K2LiPSe4 (Fddd, orthorhombic)
functional: r2SCAN+rVV10
energy above hull: 62 meV/atom
cohesive energy: 3.17 eV/atom
density: 3.09 g/cm³

Hg2ReO5(OH) (Cm, monoclinic)
functional: r2SCAN+rVV10
volume: 15.4 Å³/atom

CuAuAl2Se4 (I-4, tetragonal), at a pressure of 2 GPa
functional: MVS
electron effective mass: 0.19 m_e

Y3CuAg2 (P4/mmm)
functional: r2SCAN
remark: metallic, and in good metals electrons carry most of the heat
bulk over shear modulus: 2.28
longitudinal sound speed: 4.18 km/s
transverse sound speed: 2.20 km/s
mean sound speed: 2.46 km/s
Debye temperature: 258 K
minimum lattice thermal conductivity: 0.59 W/(m K)

NaBeVO4 (I-4, tetragonal)
functional: r2SCAN
energy above hull: 15 meV/atom
cohesive energy: 5.61 eV/atom
density: 2.72 g/cm³

La4RuIn2 (P21/m, monoclinic)
functional: r2SCAN
states at the Fermi level per eV per atom of its element (La 5d): 0.68
states at the Fermi level per eV per atom of its element (La 4f): 0.086
states at the Fermi level per eV per atom of its element (Ru 4d): 0.41
states at the Fermi level per eV per atom of its element (In 5s): 0.020
states at the Fermi level per eV per atom of its element (In 5p): 0.52

C15H14ClN (Cc, monoclinic)
functional: r2SCAN+rVV10
hole mass (along b): 1.4 m_e
hole mass (at 16° from a): 5.2 m_e
hole mass (at 16° from the normal to the ab plane): 19 m_e

Sr2ZnPtO6 (P21/c)
functional: r2SCAN
site moments (Pt): 0.58 μB

CaBAsO5 (C2/c, monoclinic)
functional: DD-RSH-CAM with spin-orbit coupling
calculated band gap: 6.36 eV

Cs2CdSn (P42/m, tetragonal), (103) face
functional: r2SCAN+rVV10
surface energy: 0.36 J/m2

CsLi2BaBr5 (P4/mmm, tetragonal)
functional: r2SCAN+rVV10
energy above hull: 8 meV/atom
cohesive energy: 3.59 eV/atom
density: 4.07 g/cm³

Y6UO12 (R-3, rhombohedral)
functional: r2SCAN
volume: 14.1 Å³/atom

Co2Pd3 (I4/mmm, tetragonal), double counting: fixed, kelvin: 600
functional: PBEsol+DMFT at 600 K with a fixed double counting
magnetic ions' share of the states at the poorer edge of the gap by DMFT, taken as 0 if there is no gap or a wide band sets it: 0.00 %
mean lasting moment of the Co atoms by DMFT: 1.90 μB

Na2ScGaBr6 (R3, rhombohedral)
functional: r2SCAN+rVV10
electron effective mass: 2.60 m_e

Cs2TiNb6O18 (P-3m1, trigonal)
functional: r2SCAN shifted to the HSE06 gap
refractive index at long wavelengths: 2.12
electronic permittivity: 4.49
refractive index at 589 nm: 2.19
birefringence at long wavelengths: 0.004
birefringence at 589 nm: 0.014
Abbe number: 21

Cu2Al2SeS3 (C2, monoclinic)
functional: r2SCAN
shear modulus: 36 GPa
Young's modulus: 95 GPa

BaCu2BSe4 (I-42m, tetragonal)
functional: r2SCAN
states at the Fermi level: 0.60 per eV per atom

Cs2PdNiH6 (P-3m1, trigonal)
functional: MACE-MPA-0 (machine-learned potential)
formation energy: -0.26 eV/atom

NiIr2Ga2Ge2 (P4/mmm, tetragonal)
functional: r2SCAN
density: 11.88 g/cm³
cohesive energy: 4.82 eV/atom
states at Fermi level: 0.509 per eV per atom

Hf3CoBi (P21/m, monoclinic)
functional: r2SCAN
plasma frequency: 2.54 eV
rms Fermi velocity: 2.85 ×10⁵ m/s
resistivity times mean free path: 22.5 ×10⁻¹⁶ Ω m²
lowest plasma frequency: 1.83 eV
highest plasma frequency: 3.17 eV
resistivity times mean free path along best axis: 14.3 ×10⁻¹⁶ Ω m²

Ti3IrN (Cmcm, orthorhombic)
functional: r2SCAN
resistivity times mean free path along worst axis: 41.3 ×10⁻¹⁶ Ω m²

C8H6O5Zn (Pca21, orthorhombic)
functional: r2SCAN+rVV10
field gradient Vzz (Zn): -5.12 ×10²¹ V/m²
field gradient's asymmetry (Zn): 0.48
quadrupole coupling size (Zn): 15.1 MHz
highest NQR line (Zn): 4.35 MHz

LaY3V4O16 (C222)
functional: r2SCAN
electron Frohlich coupling: 2.82
electron polaron binding: 185 meV
electron polaron mass: 2.2 m_e
hole Frohlich coupling: 6.01
mean longitudinal polar phonon: 63 meV

wolframite-type MgMoO4
functional: HISS
calculated band gap: 4.78 eV
measured: MgMoO4 (C2/m): optical gap = 4.97 eV (the energy at which the edge's Urbach tails converge, from 100 to 500 K, by optical absorption, on a single crystal)